| crystal | symmetry | case | method | remark | result | experiment |
|---|---|---|---|---|---|---|
| Na2IrH2F8 | C2/m | - | hybrid DFT (HSE06) | - | calculated least direct gap 2.36 eV | - |
| Li₂CuPa₂S₆ | C2/m | - | hybrid DFT (HSE06) | - | calculated least direct gap 1.32 eV | - |
| K₃UCl₆ | P2₁/c | - | hybrid DFT (HSE06) | - | calculated least direct gap 3.13 eV | - |
| Pb₃Ga₃Ge₂SbO₁₄ | P321 | - | DFT (r2SCAN) | - | calculated least direct gap 3.27 eV; calculated band gap with spin-orbit coupling 2.86 eV | - |
| Cu₃Pd(P₂O₇)₂ | P-1 | - | hybrid DFT (HSE06) | - | calculated least direct gap 3.51 eV | - |
| ordered PbHf₀.₅Zr₀.₅O₃ | Cm | - | hybrid DFT (HSE06) | - | calculated least direct gap 3.69 eV | - |
| TlBi3O4I2 | Amm2 | - | hybrid DFT (HSE06) | - | calculated least direct gap 2.98 eV; calculated band gap with spin-orbit coupling 1.88 eV; calculated least direct gap with spin-orbit coupling 2.31 eV | - |
| Rb₂In₂(Te₄O₁₀)(TeO₃)₂ | P-1 | r2SCAN-optimized structure | evGW0 | - | calculated least direct gap 5.46 eV | - |
| YBi2O4Cl | P4/mmm | - | r2SCAN+rVV10 | - | calculated least direct gap 2.07 eV | - |
| HoN | Fm-3m | r2SCAN-optimized structure | r2SCANh | 4f levels left out | calculated least direct gap 1.38 eV | HoN (Fm-3m): smallest direct gap 1.48 eV (film, optical spectroscopy) |
| C₂₀H₁₃ClS | P-1 | - | hybrid DFT (HSE06) | - | calculated least direct gap 2.36 eV; calculated band gap with spin-orbit coupling 2.34 eV | - |
| Ga₂Sn₂S₅ | Pna2₁ | r2SCAN-optimized structure | CAM-B3LYP | - | calculated least direct gap 4.99 eV | - |
| Cs8Zn8Mo12O47(O2) | P1 | - | hybrid DFT (HSE06) | - | calculated least direct gap 4.84 eV; calculated band gap with spin-orbit coupling 4.84 eV | - |
| Mg5SeS4 | I4/mmm | - | hybrid DFT (HSE06) | - | calculated least direct gap 3.68 eV | - |
| PbTi₄(PO₄)₆ | R-3 | - | hybrid DFT (HSE06) | - | calculated least direct gap 4.55 eV; calculated band gap with spin-orbit coupling 4.53 eV; calculated least direct gap with spin-orbit coupling 4.55 eV | - |
| CaPuI₆ | R-3 | - | hybrid DFT (HSE06) | - | calculated least direct gap 1.21 eV | - |
| Na3WO3N | Pmn21 | - | hybrid DFT (HSE06) | - | calculated least direct gap 4.89 eV; calculated band gap with spin-orbit coupling 4.69 eV; calculated least direct gap with spin-orbit coupling 4.87 eV | - |
| BaGa₂Se₂S₂ | Cccm | - | hybrid DFT (HSE06) | - | calculated least direct gap 3.55 eV; calculated band gap with spin-orbit coupling 3.12 eV | - |
| C₁₈H₁₆CoN₁₄O₂ | P-1 | - | hybrid DFT (HSE06) | - | calculated least direct gap 3.96 eV | - |
| C₁₇H₁₀F₅FeNO | P2₁ | - | hybrid DFT (HSE06) | - | calculated least direct gap 3.26 eV; calculated band gap with spin-orbit coupling 3.22 eV | - |
| HfTi₂N₄ | C2/c | - | DFT (r2SCAN) | - | calculated least direct gap 1.15 eV | - |
| Ca₅N₂S₂ | C2/m | - | hybrid DFT (HSE06) | - | calculated least direct gap 2.42 eV; calculated band gap with spin-orbit coupling 2.42 eV | - |
| ZrNb₆Cl₁₈ | R-3 | - | hybrid DFT (HSE06) | - | calculated least direct gap 1.32 eV; calculated band gap with spin-orbit coupling 1.25 eV | - |
| K₂AgLaBr₆ | P2₁/c | - | hybrid DFT (HSE06) | - | calculated least direct gap 4.65 eV; calculated band gap with spin-orbit coupling 4.39 eV | - |